DFT results

At the r2SCAN level, ScCoRuP₂ (space group I4̄m2) shows a principal EFG component V_zz at the P site of 3.35 ×10²¹ V/m² and a quadrupole asymmetry parameter for phosphorus of 0.47. At the HSE06 level, Rb₂AcUTe₄ (space group P2/m) shows a calculated E_g (direct) of 1.37 eV. At the r2SCAN level, Ba₂MgAl₂ (space group C2/m) shows a number of electrons in occupied 5p states per Ba atom of 6.0, a mean energy of the filled barium 5p states measured from the Fermi level of -14.03 eV, a number of electrons in occupied 3p states per Al atom of 3.1 and a mean energy of the filled aluminum 3p states measured from the Fermi level of -1.34 eV. According to HSE06, Sb₄O₅Cl₂ (space group P2₁/c) has an ion-clamped dielectric constant of 4.55, a RI of 2.13, a double refraction of 0.097, a reflectivity below the band gap of 0.131 and an electronic contribution to the polarizability of 27.5 Å³ per formula unit. According to r2SCAN, Li2SnTeO6 (space group Pnn2) (at 300 K) has a κ_ph of 3.0 W/m-K, a lattice thermal conductivity without isotope scattering of 3.0 W/m-K, a κ_lat (grain size 100 nm) of 2.3 W/m-K, a lattice component of thermal diffusivity of 1.1 mm²/s, a volumetric heat capacity at constant volume of 2.78 MJ/(m³ K) and a heat-capacity-weighted relative anharmonic linewidth (% of phonon frequency) of 5.4. According to r²SCAN + SOC, conduction-band electrons in Be₂TeSe (space group I4̄2d) has a 900 K Seebeck coefficient when doped to 1e+18 carriers per cubic centimeter of -621 μV/K, a 900 K Seebeck coefficient when doped to 1e+19 carriers per cubic centimeter of -424 μV/K, a 900 K Seebeck coefficient when doped to 1e+20 carriers per cubic centimeter of -232 μV/K and a 900 K Seebeck coefficient when doped to 1e+21 carriers per cubic centimeter of -81 μV/K. At the r²SCAN+rVV10 shifted to the HSE06 gap level, CsKSnSe₂S (space group C2/m) shows an index of refraction along b at a wavelength of 589 nm of 2.05, a real part of the refractive index at 589 nm with the electric field 62° off the a axis of 2.20 and a refractive index (589 nm, 24° from c) of 2.26. According to r2SCAN, OsB (space group P-6m2) has a bulk modulus of 379 GPa. Experimentally, it has a bulk modulus of 431 GPa (powder). According to r2SCAN, recoil-free γ-ray resonance absorption by iridium-193 in La₃IrGe₃ (space group C2/m) has an isomer shift (IS) at the Ir site relative to Ir metal of 0.44 mm/s. According to r2SCAN, SrBi₂IrO₆ (space group P2₁/c) has a principal EFG component V_zz at the Sr site of -11.9 ×10²¹ V/m², a quadrupole asymmetry parameter for strontium of 0.45, a Sr quadrupolar coupling magnitude of 88.1 MHz, a highest NQR transition frequency for Sr of 14.4 MHz, a principal EFG component V_zz at the Bi site of -39.0 ×10²¹ V/m² and a quadrupole asymmetry parameter for bismuth of 0.84. According to HISS, SrTaN₂ (space group R3̄m) (fixed CaTaN₂ cell) has a wavenumber of the lowest-lying optical phonon at the Brillouin zone centre (negative if imaginary) of 149.1 cm-1. At the r²SCAN+rVV10 level, the rhombohedral InSe(0001)/SrSiO₃(111̄) interface shows an ideal work of separation of 0.259 J m-2, a minimum interfacial distance of 2.23 angstrom and an interface dipole potential step ΔV of 0.277 eV. At the r²SCAN+rVV10 level, Ba₈Pd₃Au (space group R3̄m) shows a worst-axis resistivity scaling figure of merit ρ_0 × λ of 42.5 ×10⁻¹⁶ Ω m² and a transport spin polarization P_t of 43 %. At the r2SCAN level, Ag₂In₂Ga (space group C2/m) shows a number of electrons in occupied 4d states per Ag atom of 9.7, a mean energy of the filled silver 4d states measured from the Fermi level of -5.44 eV, a number of electrons in occupied 5s states per In atom of 1.3, a mean energy of the filled indium 5s states measured from the Fermi level of -4.91 eV, a number of electrons in occupied 5p states per In atom of 1.9 and a mean energy of the filled indium 5p states measured from the Fermi level of -3.49 eV. According to r²SCAN+U, at the ground state's structure, La₂Gd₂Si₂O₇S₃ (space group I4₁/amd) has an estimated depth of the Ce³⁺ 5d level below the conduction band edge of 0.23 eV. At the r²SCAN with HSE06 band edges level, the Te_C defect in carbon (C) (space group Fd3̄m) shows an emission linewidth at 300 K for hole capture by the +1 charge state of 0.54 eV. At the r²SCAN+rVV10 level, Ba₂Cu₂SbAs (space group P6̄m2) shows a worst-axis resistivity scaling figure of merit ρ_0 × λ of 289 ×10⁻¹⁶ Ω m². According to r²SCAN+U, olivine magnesium manganese orthosilicate(100) has an E_surf of 0.92 J m-2. According to r2SCAN, lutetium(III) oxide (Lu₂O₃) (space group R3̄c) has a ΔE(VB1–VB2) of 0.00 eV. At the r2SCAN level, Mg3SeS2 (space group Cc) shows a frequency of the highest polar LO mode of 411 cm-1. According to r²SCAN+rVV10 shifted to the HSE06 gap, C₁₂H₁₇NO₅S (space group P1̄) has a real part of the refractive index at 589 nm with the electric field 36° off the a axis of 1.57, a refractive index (589 nm, 38° from c) of 1.76 and a refractive index n at 52° from [010] (λ = 589 nm) of 1.81. According to r²SCAN+rVV10 shifted to the HSE06 gap, PdS6Br2 (space group P-1) has a RI (long-wavelength limit) of 2.52, an ion-clamped dielectric constant of 6.34, a RI at 589 nm of 2.76, a long-wavelength Δn of 0.554, a Δn at 589 nm of 0.687 and an E_onset (direct absorption, α = 1/μm) of 2.36 eV. According to isotropic Eliashberg theory in r²SCAN, Pd₇InAs₂ (space group I4/mmm) has a superconducting critical temperature T_c (isotropic Migdal–Eliashberg, r2SCAN, with any spin–orbit coupling correction) of 0.0 K. At the PBEsol level, Sn₂GePb₂ (space group R3̄m) shows a calculated VBM–CBM gap of 0.00 eV.